| compound | space group | lab value | method | result |
|---|---|---|---|---|
| monoclinic La<sub>8</sub>Ni<sub>2</sub>Ir | C2/m | - | DFT-r2SCAN | magnetisation 0.030 T; spin polarisation at Fermi level 5 % |
| hexagonal MnCo<sub>3</sub> | P-6m2 | Co0.75Mn0.25 (alloy, Fm-3m): saturation moment per atom 0.5 μB (magnetisation) | DFT-r2SCAN | magnetisation 2.23 T; spin polarisation at Fermi level -64 % |
| monoclinic NaAg<sub>2</sub>NiF<sub>6</sub> | P2<sub>1</sub>/c | - | r²SCAN+U | magnetisation 0.27 T; spin polarisation at Fermi level -100 % |
| orthorhombic Gd<sub>5</sub>Pt<sub>2</sub>In<sub>4</sub> | Pbam | - | DFT-r2SCAN | magnetisation 0.34 T; spin polarisation at Fermi level 20 % |
| Eu3Ta2N6 | I4/mmm | - | DFT-r2SCAN | magnetisation 1.39 T; spin polarisation at Fermi level 100 % |
| orthorhombic Ti<sub>4</sub>Co<sub>3</sub>Zn | Pmmm | - | DFT-r2SCAN | magnetisation 0.28 T; spin polarisation at Fermi level 71 % |
| monoclinic Na<sub>3</sub>Cd<sub>2</sub>HfO<sub>6</sub> | C2/m | - | DFT-r2SCAN | magnetisation 0.077 T; spin polarisation at Fermi level -100 % |
| trigonal CuZnPdF<sub>6</sub> | P-31c | - | DFT-r2SCAN | magnetisation 0.11 T |
| monoclinic UTiSe<sub>4</sub> | P2/m | - | r²SCAN+rVV10 | magnetisation 0.15 T; spin polarisation at Fermi level 100 % |
| hexagonal FeWN<sub>2</sub> | P6<sub>3</sub>/mmc | - | DFT-r2SCAN | magnetisation 0.00 T; size of the spin polarisation at Fermi level 0.00 %; lead of parallel spins over the best other order -39 meV per magnetic atom |
| TlPb2NpCl8 | Pmmm | - | r²SCAN+rVV10 | magnetisation 0.14 T |
| rhombohedral ordered RbCd<sub>0.5</sub>Zn<sub>1.5</sub>F<sub>6</sub> | R-3m | - | DFT-r2SCAN | magnetisation 0.084 T; spin polarisation at Fermi level -96 % |
| tetragonal Ti<sub>2</sub>FeCu | P4/mmm | - | DFT-r2SCAN | magnetisation 0.052 T; spin polarisation at Fermi level 11 % |
| CoNiRh2 | I-4m2 | - | DFT-r2SCAN | magnetisation 1.13 T; spin polarisation at Fermi level -58 % |
| C15 YFe2 | Fd-3m | saturation moment per atom 1 μB (10 K, saturation magnetisation) | DFT-r2SCAN | magnetisation 0.86 T; spin polarisation at Fermi level -75 % |
| tetragonal YFe<sub>2</sub>Co<sub>9</sub> | P4/mbm | - | DFT-r2SCAN | magnetisation 1.64 T; spin polarisation at Fermi level -69 % |